## Ti₂NbAuN [P4/mmm, no. 123]
r2SCAN results
ρ: 9.19 g/cm^3

## Nb5IrRh4 [P4/mmm], (110) surface, 4.0 Å film
r2SCAN+D3(BJ)-ATM results
electron work function: 4.23 eV

## Y₄Cu₃Ga [Pmm2, no. 25]
r2SCAN results
Ga 4p electron count per atom (filled states): 2.6
band center ε_4p − EF of occupied Ga states: -1.86 eV

## TaNbS₄ [P3m1, no. 156], superlattice, 2/2 stacking
optB86b-vdW results
density of states within about 0.4 eV of the Fermi energy: 0.559 states/eV per atom

## C₁₀H₆S₂ [P-1, no. 2], at the lattice parameters of C₁₀H₆Se₂
HSE06+D3 results
average electron effective mass: 1.78 m_e

## La₂PtSi₃ [Imm2, no. 44]
PBEsol results
remark: without LO-TO splitting
highest optical phonon frequency at Γ: 403 cm^-1

## Y₃AlO₆ [Cmc2₁, no. 36]
r2SCAN results
first-neighbor distance r(Al–O): 1.77 Å
first-neighbor distance r(Y–O): 2.18 Å

## CdZnS₂ [Pmc2₁, no. 26], antisite S on the Zn sublattice (SZn), under the most favorable growth conditions for the defect
r2SCAN with HSE06 band edges results
remark: further charges may be stable
formation energy (EF = Eg/2): 2.08 eV

## CaCoZnP [P4/nmm, no. 129]
r2SCAN results
imaginary part of the interband dielectric function at 3 eV: 5.0
imaginary part of the interband dielectric function at 5 eV: 5.4

## AgAlBr3Cl [P1]
r2SCAN+rVV10 results
EFG Vzz (Ag): -2.01 ×10²¹ V/m²
Ag-site field-gradient asymmetry parameter: 0.52
EFG Vzz (Al): -0.50 ×10²¹ V/m²
Al-site field-gradient asymmetry parameter: 0.65
absolute value of eQV_zz/h at the aluminum nucleus: 1.77 MHz
highest ν_NQR(Al): 0.497 MHz

## B₄PAsSb₂ [R3m, no. 160]
optB88-vdW results
average electron effective mass: 0.32 m_e

## NpBr4F [I4/m]
r2SCAN+rVV10 results
energy above the convex hull: 63 meV/atom
E_coh: 3.72 eV atom⁻¹
ρ: 5.05 g/cm^3
formation energy with SOC: -1.786 eV atom⁻¹

## SrMg2Al9 [R-3m]
r2SCAN results
Sr 4d contribution to N(EF) in states per eV per Sr atom: 0.55
Al 3p contribution to N(EF) in states per eV per Al atom: 0.33

## Y₅SeS₅ [C2/m, no. 12]
r2SCAN results
imaginary part of the interband dielectric function at 3 eV: 0.57
imaginary part of the interband dielectric function at 5 eV: 5.6

## InSe [Pnma, no. 62]
HSE06 results
computed Eg (direct): 2.04 eV
expt.: InSe (rhombohedral, R3m): smallest direct gap 1.35 eV

## CaTa4O11 [P6322]
r2SCAN results
average volume per atom: 12.9 A^3/atom
expt.: volume 12.84 Å³/atom (diffraction)

## Hf₃VS₂Se₆ [Cm, no. 8], 2D form, 1L
r2SCAN+D3(BJ) results
net magnetization: 0.09 μB/atom

## EuNiSn₃ [I4mm, no. 107]
PBEsol results
average volume per atom: 23.2 A^3/atom

## CuB₀.₆₂₅In₀.₃₇₅Se₂ [I-42d, no. 122], random solid solution
r2SCAN results
average In–Se nearest-neighbor distance: 2.57 Å
average B–Se nearest-neighbor distance: 2.12 Å

## BiAsSe [C2/m, no. 12], under 1 GPa pressure
LDA results
average volume per atom: 26.0 A^3/atom

## TiNb₁₄V [P4/mmm, no. 123]
r2SCAN results
remark: metallic, and in good metals electrons carry most of the heat
K/μ: 4.84
longitudinal acoustic velocity: 5.08 km/s
transverse sound velocity: 2.05 km/s
Debye velocity: 2.32 km/s
Debye characteristic temperature: 264 K
lower limit of lattice thermal conductivity: 0.75 W/mK

## SnSb3(PO4)4 [Pm], 121Sb Mössbauer spectrum
r2SCAN results
average isomer shift relative to InSb: -6.22 mm/s

## olivine-type Mg₂SnS₄, evaluated at temperature T = 300 K
r2SCAN results
size of cubic forces relative to harmonic forces in per cent for classical thermal motion: 18
percentage share of four-phonon interactions in the scattering of heat-conducting phonons: 6
percentage of κ_lat carried by phonon coherences: 11

## TiSeS [R3m]
r2SCAN+rVV10 results
imaginary part of the interband dielectric function at 3 eV: 6.0
imaginary part of the interband dielectric function at 5 eV: 9.6